Computed values

Q: What does r2SCAN give for MoNiIr2 (space group Pmmn)?
A: The Vzz at the Mo nucleus is 2.87 ×10²¹ V/m², the Mo quadrupolar asymmetry parameter ηQ is 0.40, the abs(CQ) for Mo is 1.53 MHz, the highest pure quadrupole resonance frequency of molybdenum is 0.445 MHz, the Vzz at the Ni nucleus is 2.69 ×10²¹ V/m² and the Ni quadrupolar asymmetry parameter ηQ is 0.82.

Q: What does r2SCAN+rVV10 give for Fm-3m Pt(111) on C2/m Nb6C5(11-1)?
A: The work per unit area to separate the interface into two free surfaces is 4.38 J m⁻², the shortest interatomic distance across the interface is 2.11 Å and the contact potential difference is 2.24 eV.

Q: What does r2SCAN+U+rVV10 give for vanadium tetrafluoride (space group Pmna)?
A: The E_hull is 11 meV/atom and the ρ_calc is 3.48 g/cm³.
In the lab, VF4 (P21/m) shows a density of 3.15 g/cm³.

Q: What does r2SCAN give for YAgS2 (space group Pnma)?
A: The mean Bader atomic volume of silver is 20.9 Å³, the mean Bader atomic volume of yttrium is 14.5 Å³ and the mean Bader atomic volume of sulfur is 27.9 Å³.

Task: estimate the r2SCAN result for ordered Cd0.8Zn0.2O (space group R3m).
Answer: r2SCAN-BTE κl ∥ a at 300 K 7.62 W/m-K, κL along b at 300 K (r2SCAN, phonon BTE) 7.62 W/m-K, c-axis lattice thermal conductivity at 300 K from the Boltzmann transport equation with r2SCAN 4.41 W/m-K, thermal-conductivity-weighted median phonon mean free path at 300 K from r2SCAN BTE calculations 19.2 nm, lattice contribution to the thermal conductivity at 300 K (directional average, single isotope per element, r2SCAN + BTE) 6.67 W/m-K and proportion of the scattering of heat-conducting phonons due to four-phonon processes at 300 K with the r²SCAN meta-GGA 20.6 %

Task: estimate the r2SCAN result for C3H6KO7P (space group P212121).
Answer: r2SCAN-calculated gap in the absence of spin-orbit effects 5.34 eV

Q: What does r2SCAN give for Zr5Au3B (space group P63/mcm)?
A: The Zr 4d partial density of states at the Fermi level per eV per Zr atom is 1.13, the Au 5d partial density of states at the Fermi level per eV per Au atom is 0.17 and the B 2p partial density of states at the Fermi level per eV per B atom is 0.13.

Q: What does r2SCAN+rVV10 give for a-IGO (In:Ga = 68:32) (remark: a learned potential made the glass)?
A: The volumetric mass density is 6.372 g/cm³, the Young's modulus is 104.022 GPa, the average number of nearest neighbors per cation is 5.208, the average bond distance is 2.081 Å and the E_form is -1.838 eV atom⁻¹.

Q: What does r2SCAN give for Ga2SiSe(110) (space group I-42d) (outermost layer Ga, subsurface SiSe)?
A: The calculated surface electronic gap is 1.14 eV.

Task: estimate the r2SCAN result for Ca6N3HI2 (space group P-3m1).
Answer: hole effective mass mh* in the (001) plane 1.9 m_0

Q: What does r2SCAN give for Ag3(PF6)Cl2 (space group C2/m)?
A: The E_hull is 0.0 meV/atom, the cohesive energy per atom is 3.50 eV atom⁻¹ and the ρ_calc is 4.52 g/cm³.

Task: estimate the r2SCAN+U result for Li2Mo(PO4)2 (space group Cc).
Answer: E_hull 24 meV/atom and ρ_calc 2.97 g/cm³

Task: estimate the r2SCAN+rVV10 result for silver chloride (space group Pm-3m) (remark: or more).
Answer: minimum energy separation to the next conduction band for states near the CBM 5.00 eV and CB to CB+1 separation ΔE at the CBM k-point 5.00 eV

Q: What does HSE12s give for Sc6TaNbO2 (space group Fm-3m) (remark: without LO-TO splitting)?
A: The top zone-centre optical mode is 393 cm-1.

Q: What does BEEF-vdW give for lanthanum copper oxytelluride (space group P4/nmm)?
A: The a is 4.213 Å and the c-axis length is 9.518 Å.
Experiment gives it a = 4.181, c = 9.342 Å (Rietveld refinement of powder diffraction).

Task: estimate the r2SCAN+rVV10 result for Ti2VMoS8 (space group Pmm2).
Answer: density of states N(E) averaged over approximately EF ± 0.4 eV 0.384 states/eV per atom

Task: estimate the r2SCAN+U result for Ca2HfVO6 (space group P21/c).
Answer: electron band mass 1.40 m_0

Task: estimate the HSE06 result for the point defect Sb_Ge in alpha-cristobalite germania (1 in 8).
Answer: calculated largest Eg near the Fermi energy 2.104 eV, calculated E_LUMO − E_HOMO 1.721 eV, net spin magnetization integrated over the cell 1 μB and maximum local spin moment 0.325 μB
Measurements on undoped GeO2 (rutile, P42/mnm) find a band gap of 4.6 eV (single crystal, spectroscopic ellipsometry).

Q: What does r2SCAN give for AuNpN (space group P4/nmm)?
A: The g(EF) is 0.43 per eV per atom.

Task: estimate the r2SCAN+rVV10 result for NdHoCl3 (space group C2/m) (remark: 4f levels left out).
Answer: E_hull 4 meV/atom and ρ_calc 5.19 g/cm³

Q: What does r2SCAN give for Sc10C3Sb4 (space group I4/mmm)?
A: The Sc 3d electron count per atom (filled states) is 1.9, the barycentre of the filled part of the Sc 3d band referenced to the Fermi energy is -2.62 eV, the C 2p electron count per atom (filled states) is 3.5, the barycentre of the filled part of the C 2p band referenced to the Fermi energy is -3.18 eV, the Sb 5s electron count per atom (filled states) is 1.6 and the barycentre of the filled part of the Sb 5s band referenced to the Fermi energy is -10.40 eV.

Task: estimate the r2SCAN result for Ta3Cr (space group P4/mmm).
Answer: a 3.154 Å, c-axis length 6.598 Å, ρ_calc 15.05 g/cm³ and average nearest-neighbour interatomic distance 2.733 Å

Task: estimate the LDA result for K2CuAuCl6 (space group I4/mmm) (+1.5% biaxial strain in the (001) plane) (remark: doubtful: the result may owe much to the strain of another method's geometry).
Answer: calculated band gap 0.7 eV

Q: What does PBEsol give for LaGaBi2 (space group P6/mmm)?
A: The density of states N(E) averaged over approximately EF ± 0.4 eV is 0.328 states/eV per atom.